Calculated properties

At the r2SCAN level, hexagonal SrPd3CuB [No. 191] (remark: metallic, and in good metals electrons carry most of the heat) shows a Pugh's ratio B/G of 2.24, a longitudinal sound velocity of 4.80 km s⁻¹, a shear sound velocity of 2.54 km s⁻¹, an average acoustic velocity of 2.84 km s⁻¹, a Debye temp. of 335 K and a κ_L,min of 0.86 W/mK.

At the r2SCAN level, Co5PdPt6 [Cmmm] shows a plasma energy of 5.49 eV, an rms band velocity at the Fermi level of 5.55 ×10⁵ m/s, a ρ_0λ product of 11.0 ×10⁻¹⁶ Ω m², a lowest Drude plasma frequency of 4.61 eV, a max. plasma freq. of 5.92 eV and a resistivity × MFP along the best axis of 9.59 ×10⁻¹⁶ Ω m².

At the r2SCAN level, Sc3AlO6 [R-3] shows a net magnetic moment μ of 0.0 Bohr magnetons per atom.

At the PBEsol level, orthorhombic V5Ge [No. 65] shows an electron-phonon resistivity at 300 K of 52 uOhm cm.

According to r2SCAN, tetragonal Ba3OTe2 [No. 129] has a volumetric mass density of 4.78 g/cm³, a ΔE vs. competing phases of 157 meV per atom and an E_coh of 4.46 eV atom⁻¹.

At the r²SCAN shifted to the HSE06 gap level, hexagonal Cs3B6H12Se4Br [No. 186] shows a real part of the refractive index at 589 nm with the electric field perpendicular to c of 1.85 and an index of refraction for c-polarized light (589 nm) of 1.86.

At the r²SCAN+D4 level, chalcopyrite AgAlSe2 [I-42d] (-2% uniaxial strain along [100]) shows a volume per atom of 24 Å³/atom. Measurements on unstrained AgAlSe2 (I-42d) find a volume of 23.83 Å³/atom (diffraction).

At the r²SCAN+rVV10 shifted to the HSE06 gap level, orthorhombic NH4I3 [No. 62] shows a real part of the refractive index for E ∥ a at 589 nm of 3.24, a refractive index for 589 nm light polarised parallel to the b-axis of 1.88 and an index of refraction for c-polarized light (589 nm) of 2.79.

At the r²SCAN+rVV10 level, orthorhombic Rb2AgCl3 [No. 62] shows a root-mean-square displacement of chlorine atoms along a at 298 K of 0.161 Å, a root-mean-square displacement of chlorine atoms along b at 298 K of 0.157 Å and a u_rms,∥c(Cl, 298 K) of 0.162 Å.

At the r²SCAN+rVV10 level, monoclinic ordered Mg0.25Zn0.75O [No. 8] shows a maximum M_2 (longitudinal acoustic mode) of 0.89 10⁻¹⁵ s³/kg, a Brillouin figure (n⁷p²/ρv)_max of 18.5 10⁻⁹ m² s/kg, a dn_avg/dP of -2.15 10⁻³ per GPa and a highest photoelastic stress coefficient of 4.80 per TPa.

According to r2SCAN, trigonal NiIrSn2 [No. 164] has a principal component of the electric field gradient at the nickel site of -5.16 ×10²¹ V/m², a (V_xx − V_yy)/V_zz at the Ni site of 0.00, a Ni NQCC (absolute value) of 20.2 MHz, a max. NQR freq. (Ni) of 10.1 MHz, a principal component of the electric field gradient at the tin site of 8.83 ×10²¹ V/m² and a (V_xx − V_yy)/V_zz at the Sn site of 0.00.

At the r²SCAN+rVV10 level, triclinic C13H3BBr6F2N2S [No. 2] shows a F 2p orbital occupancy per atom of 5.5 and a mean energy of the filled fluorine 2p states measured from the valence band edge of -5.10 eV.

At the r2SCAN level, orthorhombic Y2ScSbO7 [No. 74] shows a bulk modulus K of 180 GPa.

At the r2SCAN level, V5Cr4Fe [P4/mmm] shows a volume-specific absorption cross-section σ_abs/V of a small sphere in H₂O (400–700 nm) of 7.4 μm²/μm³ and a volume-specific absorption cross-section σ_abs/V of a small sphere in H₂O (700–1350 nm) of 5.3 μm²/μm³.

At the HSE06 level, the (112) surface of Ni2W(CN)8 [I4/mcm] (ending in 2 C over 2 N, from the bulk band edges) shows a surface ionization potential of 5.8 eV.

According to r2SCAN, orthorhombic ZrTiN [No. 59] has a bare conduction-electron plasma energy E_p of 3.89 eV, a minimum Drude plasma frequency over polarization directions of 3.19 eV, a lowest plasmon frequency of 6.03 eV, a plasmonic FOM (−Re ε/Im ε) at 633 nm of 0.05, a solar absorptance at zero transmittance of 44 % and a visible light transmittance of a 10 nm film of 24 %.